crystal; space group; case; functional; remark; result; experimental value
Nb₂Cu₃; P4/nmm, No. 129; -; PBEsol; -; "density 8.986 g/cm³; mean distance to the nearest neighbour 2.582 Å; lattice constant a 2.724 Å; lattice constant c 18.75 Å; mean distance from the Nb site to its 12 nearest neighbours 2.783 Å"; -
Co2AlSi3; Pn-3m; -; r2SCAN; -; "density 4.88 g/cm³; energy above competing phases 41 meV/atom; cohesive energy 4.88 eV/atom; states at Fermi level 0.38 per eV per atom"; -
UPt₄; Imma, No. 74; -; r2SCAN; -; "density 19.28 g/cm³; energy above competing phases 4 meV/atom; cohesive energy 6.36 eV/atom; states at Fermi level 0.66 per eV per atom"; -
glassy (TiO₂)₀.₅₇(ZrO₂)₀.₂₃(PbO)₀.₂; -; -; r2SCAN+rVV10; a learned potential made the glass; density 5.37 g/cm³; -
Ba₆Pd₃Au; P2₁/m, No. 11; -; r2SCAN; -; "density 5.76 g/cm³; energy above competing phases 28 meV/atom; cohesive energy 3.32 eV/atom; states at Fermi level 0.64 per eV per atom"; -
Pd₅Pt₃As₁₆; R-3, No. 148; -; r2SCAN+rVV10; -; "density 8.91 g/cm³; energy above competing phases 0 meV/atom; cohesive energy 4.18 eV/atom; states at Fermi level 0.04 per eV per atom"; -
NdAgTi₂O₆; Pmc2₁, No. 26; -; r2SCAN; -; "density 6.37 g/cm³; energy above competing phases 5 meV/atom"; -
TiTaAu; P4/nmm, No. 129; -; r2SCAN; -; "density 13.68 g/cm³; mean distance to the nearest neighbour 2.762 Å; lattice constant a 3.344 Å; lattice constant c 9.241 Å; mean distance from the Ta site to its 14 nearest neighbours 3.019 Å"; -
glassy Sb₈P₁₃S₇₉ (at.%); -; -; r2SCAN+rVV10; a learned potential made the glass; "density 2.385 g/cm³; Young's modulus 11.227 GPa; mean bond length 2.187 Å; formation energy -0.090 eV/atom"; -
Ti₄AuSnC₂; P-6m2, No. 187; -; r2SCAN; -; density 7.68 g/cm³; -
CaFeVO₄; P2₁/c, No. 14; -; r2SCAN+U; -; density 4.70 g/cm³; -
Ag3AlP2; P63/mmc; -; r2SCAN+rVV10; -; "density 6.34 g/cm³; energy above competing phases 359 meV/atom; cohesive energy 3.29 eV/atom; states at Fermi level 0.33 per eV per atom"; -
WCoCu; Imm2; -; r2SCAN; -; "density 13.72 g/cm³; mean distance to the nearest neighbour 2.536 Å; lattice constant a 2.642 Å; lattice constant b 3.649 Å; lattice constant c 7.692 Å; mean distance from the Cu site to its 12 nearest neighbours 2.596 Å"; -
PdSe2; C2/c; -; r2SCAN+D3(BJ); -; "density 7.193 g/cm³; mean distance to the nearest neighbour 2.469 Å; lattice constant a 10.93 Å; lattice constant b 4.082 Å; lattice constant c 6.665 Å; β of the conventional cell 124.8 °"; "a = 10.928, b = 4.154, c = 6.71 Å (single crystal, single-crystal X-ray diffraction, on the paper's own axes); PdSe2 (distorted pyrite-type orthorhombic, Pbca): density = 6.77 g/cm³"
BaSrZn₂Cl₈; I-4, No. 82; -; r2SCAN; -; "density 3.315 g/cm³; mean distance to the nearest neighbour 2.413 Å; lattice constant a 6.587 Å; lattice constant c 14.76 Å; mean distance from the Ba site to its 8 nearest neighbours 3.146 Å"; -
Ca2LuWO6; C2/m; -; r2SCAN; -; "density 6.943 g/cm³; mean distance to the nearest neighbour 2.062 Å; lattice constant a 9.643 Å; lattice constant b 5.710 Å; lattice constant c 5.647 Å; β of the conventional cell 124.6 °"; -
NiVO4; Cmcm; -; r2SCAN; -; density 4.38 g/cm³; -
Zr₂AgGa; Fm-3m, No. 225; -; r2SCAN; -; "density 7.685 g/cm³; mean distance to the nearest neighbour 2.934 Å; lattice constant a 6.776 Å; mean distance from the Zr site to its 8 nearest neighbours 2.934 Å"; -
SrBe2As2; Pnma; -; r2SCAN; -; "density 4.64 g/cm³; energy above competing phases 6 meV/atom; cohesive energy 3.76 eV/atom"; -
NpSi₃; P4/mmm, No. 123; -; PBEsol; -; "density 8.573 g/cm³; mean distance to the nearest neighbour 2.797 Å; lattice constant a 3.979 Å; lattice constant c 3.931 Å; mean distance from the Si site to its 12 nearest neighbours 2.802 Å"; -
glassy (SnO₂)₀.₆₀₆(Ga₂O₃)₀.₂₉(ZnO)₀.₁₀₃; -; -; r2SCAN+rVV10; a learned potential made the glass; density 6.06 g/cm³; -
Ba2MoO5; P212121; -; r2SCAN+U; -; "density 6.06 g/cm³; energy above competing phases -33 meV/atom"; -
Ba₃Cu₂O₅; Cmcm, No. 63; -; r2SCAN+U; -; density 6.08 g/cm³; -
Li₃CaSi₈; P-3m1, No. 164; -; r2SCAN; -; "density 2.02 g/cm³; energy above competing phases 165 meV/atom; cohesive energy 3.73 eV/atom; states at Fermi level 0.39 per eV per atom"; -
Au₆Sn₂Bi₃Sb; Amm2, No. 38; -; r2SCAN; -; "density 12.28 g/cm³; mean distance to the nearest neighbour 2.843 Å; lattice constant a 5.806 Å; lattice constant b 5.806 Å; lattice constant c 17.39 Å; mean distance from Sb to its 6 nearest neighbours 2.871 Å"; -
glassy ZnO–In₂O₃–SnO₂ (59.6 mol% ZnO, 24.2 mol% In₂O₃, 16.1 mol% SnO₂); -; -; r2SCAN+rVV10; a learned potential made the glass; density 6.42 g/cm³; -
Ag₂AlGaS₂Te₂; P1, No. 1; -; r2SCAN; -; "density 5.105 g/cm³; mean distance to the nearest neighbour 2.436 Å; lattice constant a 6.058 Å; lattice constant b 6.063 Å; lattice constant c 6.892 Å; mean distance from Al to its 2 nearest neighbours 2.278 Å"; -
YRhSe3; C2/m; no spin; r2SCAN+rVV10; -; "density 6.18 g/cm³; cohesive energy 4.85 eV/atom"; -
Ag₃SbTe₃; Pnma, No. 62; -; r2SCAN+D4; -; "density 6.67 g/cm³; energy above competing phases 30 meV/atom"; -
NiPd₂F₆; P2₁, No. 4; -; r2SCAN+U; -; "density 5.48 g/cm³; energy above competing phases 14 meV/atom"; -
Sc₄ZrN₄; I4/m, No. 87; -; PBEsol; -; "density 4.77 g/cm³; energy above competing phases 34 meV/atom; states at Fermi level 0.27 per eV per atom"; -
Ge₂TeS₆; C2/c, No. 15; -; r2SCAN+rVV10; -; "density 3.71 g/cm³; energy above competing phases 99 meV/atom; cohesive energy 3.40 eV/atom"; -